Computed values

| Formula | Space group | Case | expt. | Functional | Remark | V/N [Å^3/atom] |
|---|---|---|---|---|---|---|
| CuAg8Ga2 | C2/m | - | - | r²SCAN | - | 16.5 |
| La3O4At | P4/mmm | - | - | HSE | - | 21.4 |
| MnFeCo2 | P4/mmm | - | - | r²SCAN | - | 11.5 |
| Cs3Ce2NpTe6 | C2/m | - | - | r2SCAN+rVV10 | - | 41.8 |
| TiV3C4 | Pmm2 | - | - | PET-MAD-S 1.6 (machine-learned potential) | - | 11.9 |
| Ga3Se2S | P3m1 | (0001)-plane biaxial strain: +0.75% | - | HSE06+D3 | doubtful: the cell may not be fully relaxed | 24.0 |
| SrTeO4 (strontium tellurate) | Pbcn | - | volume = 15.40 Å³/atom (295 K, diffraction) | GGA-PBEsol | - | 15.4 |
| Ta5AlSb2 | I4/mcm | - | - | GGA-PBEsol | - | 17.8 |
| β-calcium borohydride | P42/m | - | - | r²SCAN | - | 8.9 |
| Si19C4 | I-43m | - | - | r²SCAN | - | 17.4 |
| hexagonal Fe2Ge | - | - | - | HSE12 | doubtful | 13.8 |
| LaPdMgGa2 | F222 | - | - | GGA-PBEsol | doubtful: it relaxed to a cell whose proportions differ from the given one's by over 8% | 20.2 |
| YV0.5Co0.5O3 | Pnma | randomly mixed alloy | - | r2SCAN+U | - | 11.0 |
| NiNb2O6 (nickel niobate) | P21/c | - | NiNb2O6 (Pbcn): volume = 11.16 Å³/atom (diffraction) | r2SCAN+U | - | 11.4 |
| Sc3MoN4 | P2/c | - | - | r²SCAN | - | 10.9 |
| shandite-type Co3Sn2S2 | - | - | volume = 15.54 Å³/atom (diffraction) | LAK | - | 17.4 |
| K2InBiCl6 | R3 | - | - | SevenNet-l3i5 (machine-learned potential) | - | 35.6 |
| Ba7Sb3N2 | I4/mmm | - | - | PET-MAD-S 1.6 (machine-learned potential) | - | 35.2 |
| ordered Mg0.5Hg0.5O | R-3m | - | - | r²SCAN | - | 13.3 |
| LaYAl2O6 | R32 | - | - | SevenNet-l3i5 (machine-learned potential) | - | 10.8 |
| MoIr | P4/mmm | - | MoIr (Pmma): volume = 14.64 Å³/atom (diffraction) | HSEsol | - | 14.3 |
| BaEuMnS3 | Cmcm | - | - | r2SCAN+rVV10 | - | 25.5 |
| WTa6 | I4/mmm | - | - | GGA-PBEsol | - | 17.3 |
| Mg2InRu3Ir3Sn3 | Imm2 | - | - | r2SCAN+SOC | - | 15.9 |
| Ag8Al2P | C2/m | - | - | PET-OMat-S (machine-learned potential) | - | 18.1 |
| NiAs-type barium monoxide | P63/mmc | - | - | LDA | - | 19.6 |
| CuAgGa | P4/nmm | - | - | r²SCAN | - | 14.7 |
| YOs2Si2 | I4/mmm | - | - | HSE | - | 16.6 |
| Ru2Co2NiAl5 | R-3m | - | - | r²SCAN | - | 12.2 |
| ZrTi2Ni3PdAs4 | Pm | - | - | r²SCAN | - | 15.6 |
| Na4HgP2 | R-3m | - | volume = 26.32 Å³/atom (diffraction) | PET-OMAD-S (machine-learned potential) | - | 25.9 |
| MgIr3 | Imm2 | at 12 GPa | - | optPBE-vdW | - | 14.2 |